Calculated properties

| Compound | Space group | System | Theory | Remark | Result | experimental value |
|---|---|---|---|---|---|---|
| melt-quenched amorphous Y40O60 | - | W(Y) | HSE06 | this method missed its lab check; a learned potential made the glass; only 2 of 5 sites gave a value | 1σ site-to-site variation in the vertical trap level above E_V, charge state change +1 to 0 0.40 eV | - |
| BaTa2F12 | P1 | - | r2SCAN | - | vib. free energy (50 K) 52 meV atom⁻¹; vib. free energy (100 K) 47 meV atom⁻¹; vib. free energy (200 K) 30 meV atom⁻¹; vib. free energy (298 K) 5 meV atom⁻¹; vib. free energy (600 K) -112 meV atom⁻¹; vib. free energy (1000 K) -323 meV atom⁻¹ | - |
| Cu3VSe2S2 | Cmm2 | at T = 300 K | r2SCAN | - | κ_lat (a axis) 8.7 W/(m K); b-direction phonon thermal conductivity k_ph 8.4 W/(m K); lattice thermal conductivity κ_l in the c direction 8.2 W/(m K) | - |
| SmNi2As2 | P4/nmm | - | r2SCAN | - | intraband plasma frequency Ω_p 4.0 eV; v_F,rms 0.55 ×10⁶ m/s; logarithmic average phonon frequency ω_log 11 meV; coupling-weighted RMS phonon energy 14 meV; λ⟨ω²⟩ 93 meV²; median phonon energy weighted by α²F(ω)/ω 9.6 meV | - |
| CdUO4 | R-3m | - | r2SCAN | without LO-TO splitting | maximum zone-center phonon frequency (no LO-TO splitting) 659 1/cm | - |
| YAgAu4Al2 | R-3m | - | r2SCAN | - | real part of the dielectric function at 633 nm -13; imaginary relative permittivity (2nk) at 633 nm 11 | - |
| MgFeRh14 | P4/mmm | - | r2SCAN | - | average Bader charge of Mg 1.61 e; average Bader charge of Fe 0.77 e; average Bader charge of Rh -0.17 e | - |
| sodium monouranate | P2/m | - | r2SCAN+rVV10 | - | volume per atom 15.0 Å³/atom | Na2UO4 (Pccn): volume 14.49 Å³/atom (diffraction) |
| BaSn2Sb2 | R-3m | - | r2SCAN+rVV10 | - | K/G 1.44; longitudinal wave speed c_L 3.51 km/s; transverse acoustic velocity 2.11 km/s; v_m 2.33 km/s; θ_Debye 214 K; minimal lattice thermal conductivity (k_min) 0.41 W/(m K) | - |
| 4H-SiC | P63mc | vacancy of C next to interstitial H | HSE06 | - | trap level E_t − E_v (+3/+1) 0.81 eV; trap depth E_c − E_t (+3/+1) 2.33 eV; trap level E_t − E_v (+1/0) 1.96 eV; trap depth E_c − E_t (+1/0) 1.18 eV; trap level E_t − E_v (0/-1) 2.66 eV; trap depth E_c − E_t (0/-1) 0.48 eV | - |
| C10H10BrClN2OS | P-1 | - | r2SCAN+rVV10 | - | shear modulus G 4.6 GPa; Young's modulus of elasticity 12.5 GPa; Poisson's ratio 0.34; density 1.84 g/cm^3; inverse volume compressibility 12.7 GPa; A_U 4.1 | - |
| corundum-type gallium oxide | - | V(O), at the chemical potential limit most favorable to the defect | r2SCAN with HSE06 band edges | further charges may be stable | formation energy in the +2 charge state with the Fermi level at the valence band maximum -4.38 eV; formation energy in the +1 charge state with the Fermi level at the valence band maximum -1.14 eV; formation energy in the 0 charge state with the Fermi level at the valence band maximum 1.95 eV | - |